monoclinic C4H7BrINTe2 (Cc, monoclinic), +2% [001] uniaxial strain by r2SCAN meta-GGA => theoretical min. direct gap 2.004 eV
rhombohedral Ag6 As1 O8 P1 (R3, rhombohedral), biaxial ε∥ = -3%, (10-10) plane by GW (G₀W₀@PBE) (remark: doubtful: the cells may differ in a second way, such as a distortion that only some of them made, so their differences needn't come from the stated change) => theoretical min. direct gap 1.300 eV
hexagonal zinc oxide (ZnO) (P6_3mc, hexagonal) by HSE06 hybrid DFT => theoretical min. direct gap 2.405 eV; vs observed: ZnO (wurtzite, P63mc): band gap 3.2 eV
rhombohedral C4 Cl3 Co1 Ge1 O4 (R3, rhombohedral), fixed C4Cl3CoO4Si cell by DD-r²SCANH => theoretical min. direct gap 6.699 eV
Ba2AuN (R3m) by HSE06 hybrid DFT => theoretical min. direct gap 1.486 eV
InGa2AlP4 (R3m), on the lattice of InGa2AlAs4 by M08-HX => theoretical min. direct gap 3.771 eV
hexagonal In3 N1 P2 (P6_3mc, hexagonal) by r²SCANh => theoretical min. direct gap 0.197 eV
orthorhombic BaSi2 (Pnma, orthorhombic), biaxial ε∥ = +1.5%, (010) plane by GLLB-SC => theoretical min. direct gap 1.892 eV; vs observed: BaSi2 (Pnma): smallest direct gap 1.39 eV (film, 500 nm, 295 K, direct absorption edge from photocurrent spectrum)
Na2H4ScO4Cl (P4/nmm), on the lattice of Na2H4AlO4Cl by DD-r²SCANH => theoretical min. direct gap 8.709 eV
trigonal scandium indium aluminum nitride (Sc2InAlN4) (P3m1, trigonal), at a pressure of 4 GPa by DSH (remark: doubtful: the cell's symmetry or starting geometry may have kept it from a lower structure) => theoretical min. direct gap 3.153 eV
triclinic C16H14IN3S2 (P1, triclinic), at a pressure of 4.5 GPa by TASK => theoretical min. direct gap 3.011 eV
orthorhombic Ge1 S2 Sc2 Te2 (Pmm2, orthorhombic), at a pressure of 0.5 GPa by HSE06 hybrid DFT (remark: doubtful) => theoretical min. direct gap 1.215 eV
CsHP2MoO9 (P21/c) by mBEEF => theoretical min. direct gap 3.541 eV
monoclinic yttrium gallium nitride (Y5GaN6) (P2/m, monoclinic), fixed Sc5GaN6 cell by HSE12 => theoretical min. direct gap 1.157 eV
trigonal strontium rhodium phosphide (SrRh2P2) (P3_221, trigonal) by HSE12s => theoretical min. direct gap 0.591 eV
A-type La2O3, (10-11) surface, 8.9 Å slab by HISS+SOC => theoretical min. direct gap 2.553 eV; vs observed: La2O3 (C-form, Ia-3): optical gap 5.6 eV (film, onset of strong absorption, UV absorption edge)